GaAlN2 [P3m1, no. 156], on the lattice of InAlN2 by PBEsol → mean NN distance 2.018 Å, ⟨d_NN⟩ (Ga site, 4-fold coordination) 2.052 Å
Ba3Hf3GeS10 [P-1, no. 2] by HSE06 → calculated E_gap 1.85 eV
KCoS2 [P63/mmc, no. 194], (10-12) slab, no spin by r2SCAN+rVV10 → E_surf 0.66 J m-2
CoBeSi [Imm2, no. 44] by r²SCAN → total magnetic moment per atom 0.00 μB/atom
TaC2 [P6/mmm, no. 191] by TPSS → calculated E_gap 0.00 eV
MgZn3Te4 [I-42m] by PBE+D3(BJ) → electron effective mass 0.11 m0
AgHgTeBr [Pbam, no. 55] by HSE06 → calculated E_gap 1.91 eV
PdSiGe [I-4m2, no. 119] by PBEsol → orientationally averaged ρλ figure of merit 8.130 10⁻¹⁶ Ω m², bulk resistivity × MFP, basal plane 8.507 10⁻¹⁶ Ω m², ρ_0 × λ (∥ c) 7.469 10⁻¹⁶ Ω m², Voigt-Reuss-Hill Poisson ratio ν_VRH 0.455, longitudinal acoustic velocity (polycrystalline average) 4.314 km s⁻¹, polycrystalline transverse sound velocity 1.235 km s⁻¹
URu2Sn [Fm-3m, no. 225] by PBE → ρ_calc 12.64 g cm⁻³, cohesion energy 5.96 eV atom⁻¹, density of states at the Fermi energy 1.16 per eV per atom
indium gallium zinc oxide [R3m, no. 160], (11-20) slab, 5.0 Å film by TPSS (remark: doubtful: the cells may differ in a second way, such as a distortion that only some of them made, so their differences needn't come from the stated change) → surface electron affinity (EA) 4.45 eV
AcTaO4 [Cmc21, no. 36] by r²SCAN → bulk modulus K 147 GPa
LiSrP [P63/mmc, no. 194], temperature: 600, bands: hse06, carriers: electrons, doping: 19 by strained cells' stresses (r2SCAN) → longitudinal elastic constant supplied to AMSET 100 GPa
NaBrF4 [I4/mcm] by r²SCAN → bulk modulus K 34 GPa
HfTiZnB2 [Amm2, no. 38] by phonons alone in r2SCAN, at 300 K → electron λ_mfp (300 K, r2SCAN) 15.4 nm
ErOBr [P4/nmm, no. 129] by PBE → formation energy from the elements -2.94 eV atom⁻¹
indium(II) sulfide [R3m, no. 160] by PET-MAD-S 1.6+D3(BJ) (machine-learned potential) → softest optical mode frequency at q = 0 (negative if unstable) 42.28 cm-1
Li2MnBr4 [Cmmm] by r2SCAN+U+rVV10 → electron effective mass 1.89 m0
Fe2VS4 [Pc, no. 7] by r2SCAN+rVV10 → ρ_calc 4.19 g cm⁻³, E_hull (compound itself excluded from the hull) 57 meV per atom, cohesion energy 4.62 eV atom⁻¹
PbFCl-type CaBrF [P4/nmm] by r²SCAN → formation energy from the elements -3.30 eV atom⁻¹
Mg2P2Se6 [R-3, no. 148] by HSE06+D3 → mean atomic volume 22.4 Å3/atom; vs experiment: volume 23.91 Å³/atom (diffraction)
InSbTe3 [R3m, no. 160], two-dimensional structure, 1 layer by optB88-vdW → cleavage energy E_cl 0.39 J m-2
Y3VBe2B12 [Pbam, no. 55] by r²SCAN → ρ_calc 4.43 g cm⁻³, cohesion energy 6.06 eV atom⁻¹, density of states at the Fermi energy 0.17 per eV per atom
γ-TeO2 [P212121] by r²SCAN → electron effective mass 0.79 m0
rocksalt titanium(IV) carbide [Fm-3m, no. 225] by PBEsol → mean atomic volume 9.9 Å3/atom; vs experiment: volume 10.13 Å³/atom (diffraction)